Computed values

Within r²SCAN+rVV10, amorphous B51Mg26Si13Ca10 oxide (remark: a learned potential made the glass) is found to have a harmonic heat capacity (100 K) of 0.307 J/(g K), a harmonic heat capacity (150 K) of 0.479 J/(g K), a harmonic heat capacity (200 K) of 0.624 J/(g K), a harmonic heat capacity (250 K) of 0.744 J/(g K), a harmonic heat capacity (300 K) of 0.844 J/(g K) and a harmonic heat capacity (400 K) of 0.996 J/(g K).

Within DFT (PBEsol), YScGa2O6 [P-3] is found to have a formation energy of -2.84 eV per atom.

Within r²SCAN + spin-orbit coupling, CaZn$_{2}$As$_{2}$ [P$\bar{3}$m1, no. 164] (remark: The undoped crystal's own electrons and holes change the coefficient by 10 μV/K or more up to 10¹⁸ per cm³ at 900 K, and the second set's often at heavier doping and lower temperature too. Those values hang on the gap, and on giving electrons and holes the same relaxation time. r2SCAN usually makes a gap too narrow. HSE06 gives these bands a gap of 1.18 eV) is found to have a undoped Seebeck coefficient (a, 600 K) of -372 μV/K, a undoped Seebeck coefficient (a, 900 K) of -287 μV/K, a undoped Seebeck coefficient (c, 600 K) of 594 μV/K and a undoped Seebeck coefficient (c, 900 K) of 405 μV/K.

Co$_{2}$HfSi [Cmcm, no. 63] was studied in DFT (r2SCAN), where its shear modulus equals 115 GPa, its Young's modulus equals 283 GPa, its Poisson ratio equals 0.23, its density equals 10 g/cm³, its hydrostatic bulk modulus equals 175 GPa and its universal anisotropy index equals 0.66.

Within DFT (r2SCAN), EuGe [Cmcm] is found to have a bulk modulus of 51 GPa.

Within r²SCAN+SOC, TlSe-type indium(II) telluride (biaxially strained by -2.4% in the (100) plane) is found to have a volume of 32.4 Å³ per atom. Experimentally, unstrained InTe (Fm-3m) has a volume of 29.22 Å³/atom (diffraction).

Within DFT (r2SCAN), FePdAs2Se2 [P21] is found to have a net magnetic moment of 0.00 μB per atom.

LaYSb [P4/nmm] was studied in r²SCAN+rVV10, where its unscreened plasma energy of free electrons equals 2.57 eV, its least unscreened plasma energy over polarisations equals 1.50 eV, its lowest plasmon equals 13.41 eV, its sunlight absorbed by an opaque piece equals 57 %, its daylight through a 10 nm film equals 40 % and its width of hyperbolic range equals 0.00 eV.

ZrTa3Nb4 [P4/mmm] was studied in DFT (r2SCAN), where its width of hyperbolic range equals 0.00 eV and its mean interband ε2 from 800 to 2500 nm equals 20.

Within r²SCAN shifted to the HSE06 gap + spin-orbit coupling, CuAt [I4/m, no. 87] is found to have a refractive index at long wavelengths of 2.84, an electronic permittivity of 8.08, a refractive index at 589 nm of 2.62, a birefringence at long wavelengths of 0.121, a birefringence at 589 nm of 0.003 and an onset of direct absorption at 1 per μm of 1.02 eV.

C$_{32}$H$_{24}$N$_{2}$O$_{2}$ [C2, no. 5] was studied in r²SCAN+rVV10, where its volume equals 9.7 Å³ per atom.

Within r²SCAN+rVV10, CuGeSe3 [P21/m] is found to have a volume of 23.7 Å³ per atom.

Within LAK, Mo$_{4}$GaC$_{2}$As [P$\bar{6}$m2, no. 187] (remark: doubtful: it includes the strain energy of another functional's geometry) is found to have a formation energy of -0.05 eV per atom.

Ag$_{5}$MgS$_{4}$ [Immm, no. 71] was studied in DFT (r2SCAN), where its interband ε2 (3 eV) equals 3.9 and its interband ε2 (5 eV) equals 8.0.

LaMgPt2Al [I-4m2] was studied in DFT (r2SCAN), where its electrons per atom (filled shells, La 5d) equals 2.1, its band centre from the Fermi level (filled shells, La 5d) equals -2.89 eV, its electrons per atom (filled shells, La 4f) equals 0.2, its band centre from the Fermi level (filled shells, La 4f) equals -2.35 eV, its electrons per atom (filled shells, Pt 5d) equals 9.1 and its band centre from the Fermi level (filled shells, Pt 5d) equals -3.67 eV.

Within r²SCAN+U, Pb2Mn3(HPO4)2(PO4)2 [P21/c] is found to have a largest spin moment within a sphere of 4.28 μB, a mean spin splitting in the top 1 eV of filled states of 0.006 eV, a mean spin splitting in the bottom 1 eV of empty states of 0.013 eV and a best other order less best altermagnet of 0.0 meV per magnetic atom.

Ca$_{2}$Ir$_{2}$GaGe$_{3}$ [Cm, no. 8] was studied in DFT (r2SCAN), where its bulk modulus equals 75 GPa.

Ti$_{2}$CSb [P6$_{3}$/mmc, no. 194] was studied in DFT (r2SCAN), where its states at Fermi level with spin-orbit coupling equals 0.65 per eV per atom.

Electrons in Ag2In2GeSe6 [Cc] was studied in HSE06 + spin-orbit coupling, where its Seebeck coefficient at 300 K (doping 1e+18 per cm³) equals -282 μV/K, its Seebeck coefficient at 300 K (doping 1e+19 per cm³) equals -114 μV/K and its Seebeck coefficient at 300 K (doping 1e+20 per cm³) equals -34 μV/K.

Within DFT (r2SCAN), germanium disulphide (GeS$_{2}$) [I$\bar{4}$2d, no. 122] is found to have a static dielectric constant of 8.0.

BaCuCrSe$_{3}$ [P2$_{1}$/m, no. 11] was studied in DFT (r2SCAN), where its hole mass (along b) equals 0.34 m_e, its hole mass (at 6° from the normal to the bc plane) equals 4.1 m_e and its hole mass (at 6° from c) equals 33 m_e.

Ba3Mg2As4 [C2/m] (at 4.5 GPa) was studied in PET-OMAD-S+D3(BJ) (machine-learned potential), where its volume equals 25.2 Å³ per atom.

Y$_{5}$Cu$_{2}$Te$_{2}$ [Cmce, no. 64] was studied in r²SCAN+rVV10, where its mean Bader charge (Y) equals 1.51 e, its mean Bader charge (Cu) equals -2.19 e and its mean Bader charge (Te) equals -1.59 e.

Conduction electrons in Cu$_{2}$CdSnTe$_{2}$Se$_{2}$ [Fmm2, no. 42] was studied in r²SCAN + spin-orbit coupling (remark: The undoped crystal's own electrons and holes change the coefficient by 10 μV/K or more up to 10¹⁹ per cm³ at 300 K, up to 10¹⁹ at 600 K and up to 10²⁰ at 900 K, and the second set's often at heavier doping and lower temperature too. Those values hang on the overlap, and on giving electrons and holes the same relaxation time. r2SCAN can close a real gap. HSE06 gives these bands a gap of 0.39 eV), where its Seebeck coefficient at 300 K (doping 1e+18 per cm³) equals -24 μV/K, its Seebeck coefficient at 300 K (doping 1e+19 per cm³) equals -73 μV/K and its Seebeck coefficient at 300 K (doping 1e+20 per cm³) equals -43 μV/K.

Ba$_{3}$Po$_{2}$Se [P$\bar{3}$m1, no. 164] was studied in r²SCAN+rVV10, where its energy above hull equals 19 meV/atom, its cohesive energy equals 4.40 eV/atom, its density equals 5.96 g/cm³ and its formation energy with spin-orbit coupling equals -1.957 eV/atom.

Within DFT (r2SCAN), a TiSi$_{2}$/InAlAs$_{2}$(110) Schottky contact is found to have an interface energy of 1.41 J/m².

Within PBE0, C$_{10}$H$_{5}$Cl$_{2}$NO$_{2}$ [P$\bar{1}$, no. 2] (at 1 gigapascals) is found to have a calculated smallest direct gap of 4.561 eV.

strontium vanadate fluoride (Sr$_{5}$V$_{3}$O$_{12}$F) [P6$_{3}$/m, no. 176] was studied in r²SCAN + spin-orbit coupling, where its valence spin splitting equals 0.00 meV, its valence spin splitting coefficient α equals 0.00 eV Å, its conduction spin splitting equals 0.00 meV and its conduction spin splitting coefficient α equals 0.00 eV Å.

Within DFT (PBEsol), a Cs-on-Ba substitution (site 1 of 3) in Ba$_{6}$Ga$_{2}$O [P2$_{1}$/c, no. 14] (sublattice concentration 1/24) is found to have a density of states within about 0.4 eV of the Fermi level of 0.931 states/eV per atom.

Within EV93, a neutral Ni vacancy in ScNiGa$_{5}$ [P4/mmm, no. 123] (supercell of 28 atoms) is found to have a density of states within about 0.4 eV of the Fermi level of 0.359 states/eV per atom.

Within DFT (r2SCAN), FeNiPt$_{2}$ [Pmmm, no. 47] is found to have a volume of 13.5 Å³ per atom.

Conduction electrons in Zn$_{3}$Ti$_{2}$O$_{7}$ [Cmc2$_{1}$, no. 36] was studied in HSE06 + spin-orbit coupling, where its Seebeck coefficient at 300 K (doping 1e+18 per cm³) equals -676 μV/K, its Seebeck coefficient at 300 K (doping 1e+19 per cm³) equals -479 μV/K, its Seebeck coefficient at 300 K (doping 1e+20 per cm³) equals -288 μV/K and its Seebeck coefficient at 300 K (doping 1e+21 per cm³) equals -140 μV/K.